Calculated properties

compound; space group; system; functional; result; experimental value
V2WMoSi8; P2/m; -; TM; DOS within ~0.4 eV of EF 0.323 states/eV per atom; -
ZnNiO2; R3m; ↑↑↓↓ spin order; DFT-r2SCAN; "DOS within ~0.4 eV of EF 0.385 states/eV per atom; max. atomic spin moment ms 1.516 μ_B; magnetic energy difference E − E(FM start) 86.18 meV per Ni atom"; -
CrAu4; C2/m; ε_biax = +4.5% in the (001) plane, all other strains zero; DFT-HSE06; "DOS within ~0.4 eV of EF 0.280 states/eV per atom; max. atomic spin moment ms 4.197 μ_B; strain energy Es 52.98 meV atom⁻¹; mean in-plane stress σ∥ (positive = tensile) 9.617 GPa"; unstrained CrAu4 (Au4X structure, I4/m): ordered moment = 3.2 μB (for Cr, literature magnetic measurement)
VPtAl; P63/mmc; non-spin-polarized; DFT-PBEsol; "DOS within ~0.4 eV of EF 1.070 states/eV per atom; ΔE with respect to the FM-initialized state 0.26 meV per V atom"; -